Calculated properties

Q: What does r2SCAN give for orthorhombic LaCaSi₂ (Pmc2₁)?
A: The principal component of the electric field gradient at the calcium site is 0.69 ×10²¹ V/m², the asymmetry parameter of the electric field gradient at Ca is 0.25, the size of the Ca NMR quadrupolar coupling CQ is 0.684 MHz, the highest NQR transition frequency for Ca is 0.146 MHz, the principal component of the electric field gradient at the lanthanum site is 7.27 ×10²¹ V/m² and the asymmetry parameter of the electric field gradient at La is 0.27.

Task: estimate the r2SCAN result for hexagonal Be₃SrO₄ (P6̄2c).
Answer: atomic volume 10 Å³ per atom
In experiments on Be3SrO4 (P-62c), the volume is 10.21 Å³/atom (diffraction).

Q: What does r²SCAN+D3(BJ) give for the neutral V_In defect (site 2 of 2) in rhombohedral In₂YKI₆ (R3) (30-atom supercell)?
A: The total spin moment ms of the cell is 1 μB and the largest local magnetic moment (spin contribution) is 0.350 μB.

Task: estimate the r2SCAN result for rhombohedral NbScO₃ (R3̄) (remark: the magnetic order is undecided).
Answer: total magnetic moment per atom 0.1 μB per atom

Q: What does HSE06 give for Na2TlMnCl8 (P-1)?
A: The calculated E_gap is 2.3 eV.

Q: What does r2SCAN give for monoclinic RuAsTe (P2₁/c)?
A: The elastic stiffness C46 is -24.9 GPa.

Q: What does r²SCAN + SOC give for conduction-band electrons in monoclinic ZnN₂H₆Se₄ (P2₁)?
A: The peak τ-scaled power factor σS²/τ at room temperature is 11 ×10¹⁰ W/(m K² s), the peak τ-scaled power factor σS²/τ at 600 K is 23 ×10¹⁰ W/(m K² s) and the peak τ-scaled power factor σS²/τ at 900 K is 38 ×10¹⁰ W/(m K² s).

Q: What does HSE06 + SOC give for electrons in Lu3NbO7 (P-1)?
A: The thermoelectric power at 900 K and a carrier density of 1e+18 cm⁻³ is -763 μV K⁻¹, the thermoelectric power at 900 K and a carrier density of 1e+19 cm⁻³ is -564 μV K⁻¹, the thermoelectric power at 900 K and a carrier density of 1e+20 cm⁻³ is -367 μV K⁻¹ and the thermoelectric power at 900 K and a carrier density of 1e+21 cm⁻³ is -176 μV K⁻¹.

Task: estimate the r2SCAN result for tetragonal RhFe₂Mn (I4/mmm) (remark: doubtful: it relaxed to a cell whose proportions differ from the given one's by over 8%).
Answer: elastic stiffness coefficient c33 205.6 GPa, elastic stiffness coefficient c44 67.17 GPa and largest local magnetic moment (spin contribution) 3.640 μB

Task: estimate the HSE06 result for L10 MnPt (ε_biax = +3% in the (100) plane, all other strains zero).
Answer: largest local magnetic moment (spin contribution) 4.358 μB
As measured, unstrained MnPt (tetragonal, P4/mmm) has an ordered moment of 4.3 μB (for Mn, 290 K).

Task: estimate the r2SCAN result for LaMgZn4 (P6/mmm).
Answer: reflectivity at 450 nm 60 %, reflectivity at 550 nm 55 %, reflectivity at 633 nm 54 % and reflectivity at 650 nm 53 %

Task: estimate the r²SCAN+rVV10 with HSE06 band edges result for the Hᵢ defect in rhombohedral BiTlS₂ (R3̄m) (in the growth regime where the defect forms most readily) (remark: further charges may be stable).
Answer: E_form at the VBM (q = +1) 0.91 eV and E_form at the VBM (q = -1) 2.47 eV

Q: What does r2SCAN give for LaAu2GeSi (I4mm)?
A: The bulk modulus B0 is 107 GPa.

Q: What does r2SCAN give for hexagonal Sc₂S₃O₉ (P6₃/m)?
A: The elastic stiffness C11 is 18.9 GPa, the elastic stiffness C12 is 10.0 GPa, the elastic stiffness C13 is 8.2 GPa, the elastic stiffness C33 is 104 GPa and the elastic stiffness C44 is 21.2 GPa.

Q: What does MACE-MPA-0 (machine-learned potential) give for orthorhombic InScY₂N₄ (Pmmm) (external pressure of 5 GPa)?
A: The atomic volume is 13 Å³ per atom.

Q: What does r2SCAN give for orthorhombic Pd₅Ni₂Mo (Pbam)?
A: The principal component of the electric field gradient at the molybdenum site is 3.63 ×10²¹ V/m², the asymmetry parameter of the electric field gradient at Mo is 0.08, the size of the Mo NMR quadrupolar coupling CQ is 1.93 MHz, the highest NQR transition frequency for Mo is 0.578 MHz, the principal component of the electric field gradient at the nickel site is -3.76 ×10²¹ V/m² and the asymmetry parameter of the electric field gradient at Ni is 0.18.